Simulation summary

Compound & Symmetry & observed & Functional & Result \\
\hline
AlCrHf & Amm2, #38 & - & r²SCAN & magnetisation 0.27 T; spin polarisation at Fermi level 6 % \\
Fe2MnGe & P4/mmm & Fe2MnGe (hexagonal DO19, P63/mmc): saturation moment per atom 1.255 μB (5 K, vibrating sample magnetometry) & r²SCAN & magnetisation 1.76 T; spin polarisation at Fermi level -24 % \\
K$_{4}$IO$_{6}$ & R$\bar{3}$c, #167 & - & r²SCAN & magnetisation 0.060 T; spin polarisation at Fermi level -100 % \\
NiRh3 & I4/mmm & - & r²SCAN & magnetisation 0.39 T; spin polarisation at Fermi level -33 % \\
Sn$_{6}$Co$_{4}$Ba & I$\bar{4}$2m, #121 & - & r²SCAN & magnetisation 0.11 T; spin polarisation at Fermi level 99 % \\
Au$_{3}$Na$_{4}$CsF$_{12}$ & Im$\bar{3}$, #204 & - & r²SCAN & magnetisation 0.078 T; spin polarisation at Fermi level 100 % \\
Rb2Mg3NbF12 & R-3m & - & r²SCAN & magnetisation 0.042 T \\
Co$_{7}$Cr & Fm$\bar{3}$m, #225 & - & r²SCAN & magnetisation 1.15 T; spin polarisation at Fermi level -83 % \\
TlGdCu2F8 & I422 & - & r2SCAN+U & magnetisation 0.60 T \\
ZnCuNa$_{2}$F$_{6}$ & P2$_{1}$/c, #14 & - & r²SCAN & magnetisation 0.10 T \\
BaEuCu2Se2F2 & P4mm & - & r²SCAN & magnetisation 0.54 T \\
MnInBF$_{6}$ & C2, #5 & - & r2SCAN+U & magnetisation 0.36 T \\
CrZnF$_{5}$ & P2$_{1}$/c, #14 & - & r2SCAN+U & magnetisation 0.41 T \\
AlLa$_{3}$Ge$_{3}$ & Imm2, #44 & - & r²SCAN & magnetisation 0.063 T; spin polarisation at Fermi level 3 % \\
V6Cr5Mn & Immm & - & r²SCAN & magnetisation 0.26 T; spin polarisation at Fermi level -68 % \\
Fe$_{4}$NbZr & F$\bar{4}$3m, #216 & - & r²SCAN & magnetisation 1.03 T; spin polarisation at Fermi level 24 % \\
Eu$_{2}$GeI$_{6}$ & P$\bar{3}$1m, #162 & - & r2SCAN+rVV10 & magnetisation 0.44 T \\
RbVF$_{4}$·2H$_{2}$O & C2/c, #15 & - & r2SCAN+U & magnetisation 0.17 T \\
Tl$_{4}$Cs$_{9}$O$_{3}$ & I23, #197 & - & r²SCAN & magnetisation 0.019 T; spin polarisation at Fermi level 100 % \\
Mn2AsO6 & P321 & - & r2SCAN+U & magnetisation 0.94 T; spin polarisation at Fermi level 100 % \\
MgVPd14 & P4/mmm & - & r²SCAN & magnetisation 0.023 T; spin polarisation at Fermi level 33 % \\
Ir$_{5}$RhCr$_{2}$ & Amm2, #38 & - & r²SCAN & magnetisation 0.21 T; spin polarisation at Fermi level 34 % \\
PuLiRbCl$_{5}$ & C2/c, #15 & - & r2SCAN+rVV10 & magnetisation 0.24 T \\
Li3Ce3HfSe8 & R-3m & - & r2SCAN+rVV10 & magnetisation 0.091 T \\